According to r2SCAN meta-GGA, HfPd4Al3 (R-3m) has a bulk modulus of 167 GPa.

At the DFT (PBEsol) level, In3GaAl2P6 (P-4m2) shows a bulk modulus of 76 GPa.

At the MACE-MPA-0 (machine-learned potential) level, ordered AlAs0.5Sb0.5 (R3m) shows a bulk modulus of 61 GPa.

At the r2SCAN meta-GGA level, Ca3ZnAl (Cmcm) shows a bulk modulus of 29 GPa.

At the r2SCAN meta-GGA level, CaZnAsF (P4/nmm) shows a bulk modulus of 66 GPa.

At the r2SCAN meta-GGA level, V2Fe3Si (P63/mmc) shows a bulk modulus of 156 GPa.

At the r2SCAN meta-GGA level, Sc5Ge2Bi2 (Cmce) shows a bulk modulus of 73 GPa.

At the DFT (PBEsol) level, VMo5 (Cmmm) shows a bulk modulus of 268 GPa.

According to r2SCAN+U, KMnHP3O10 (P-1) has a bulk modulus of 23 GPa.

At the r2SCAN meta-GGA level, Ti5Co6Pd (Cmmm) shows a bulk modulus of 168 GPa.

In the lab, OsB2 (Pmmn) shows a bulk modulus of 343 GPa (equation of state). At the PET-MAD, Reuss's bound at 300 K, on a structure that the potential relaxed and DFT didn't level, orthorhombic OsB2 (Pmmn) shows a bulk modulus of 265 GPa.

At the r2SCAN+U level, MgVO2 (I41/amd) shows a bulk modulus of 177 GPa.